1. Cr₃Au₅ in No. 65, (001) plane strained biaxially by +1.5%: PBEsol+DMFT (remark: not the ground state) largest local d moment surviving at long times in the paramagnet 4.447 μ_B, max. instantaneous d moment 4.515 μ_B
2. R3m BaTiO3(11-20) on R-3c IrF3(10-14): r²SCAN+rVV10 work of separation 2.53 J m⁻², shortest film–substrate distance 1.95 angstrom, interfacial dipole shift -2.36 eV
3. NbV₂W in No. 123: r2SCAN partial DOS of Nb 4d states at EF per eV and Nb atom 0.85, partial DOS of V 3d states at EF per eV and V atom 1.21, partial DOS of W 5d states at EF per eV and W atom 0.70
4. Ag₂Al₂STe₃ in No. 1, P1 site ordering, fraction of unlike pairs = 50%: HSE06 theoretical energy band gap 2.14 eV
5. Sr₂CrTaO₆ in No. 225: r²SCAN+U principal component of the electric field gradient at the strontium site -0.006 ×10²¹ V/m², EFG asymmetry parameter η at the Sr site 0.00, Sr NQCC (absolute value) 0.043 MHz, Sr NQR frequency ν_NQR (highest line) 0.007 MHz, principal component of the electric field gradient at the chromium site 0.049 ×10²¹ V/m², EFG asymmetry parameter η at the Cr site 0.00
6. PdNi₂AgSn₂ in No. 65, (100) plane strained biaxially by +0.8%: PET-OMat-S (machine-learned potential) lowest ω_opt(Γ) (< 0 if imaginary) 26.58 1/cm
7. W₄Re₃CN₂ in No. 187: r2SCAN ρ 18.19 g/cm³, formation energy ΔEcp relative to the most competing phases 40 meV atom⁻¹, cohesive energy per atom 7.37 eV/atom, DOS at the Fermi level 0.37 per eV per atom
8. clinopyroxene CaZnGe₂O₆ in No. 15, point defect Li_Zn: r²SCAN with HSE06 band edges (remark: further charges may be stable) FWHM at 300 K of the luminescence from electron capture by a centre of charge 0 0.74 eV
9. CsNb₃SBr₇ in No. 14: r²SCAN+rVV10 principal component of the electric field gradient at the cesium site -5.67 ×10²¹ V/m², EFG asymmetry parameter η at the Cs site 0.05, Cs NQCC (absolute value) 0.470 MHz, Cs NQR frequency ν_NQR (highest line) 0.101 MHz, principal component of the electric field gradient at the sulfur site 3.77 ×10²¹ V/m², EFG asymmetry parameter η at the S site 0.12 [lab value: quadrupole coupling = 0.25 MHz (for Cs, roughly, for ¹³³Cs, at room temperature, by magic-angle-spinning NMR, on a polycrystal)]
10. Li₂Zn(CO₃)₂ in No. 148: r²SCAN shifted to the HSE06 gap refractive index in the long-wavelength limit 1.67, electronic dielectric constant 2.79, refractive index at a wavelength of 589 nm 1.69, static electronic birefringence 0.181, Δn(589 nm) 0.190, Abbe number Vd 63
11. Sn4PSe3 in I4/mmm, (100) surface, 5.8 Å film: PBEsol specific surface energy 0.22 J m⁻²
12. LaCuN₃ in No. 166: v2-sregTM average DOS within approximately ±0.4 eV of the Fermi level 0.708 states/eV per atom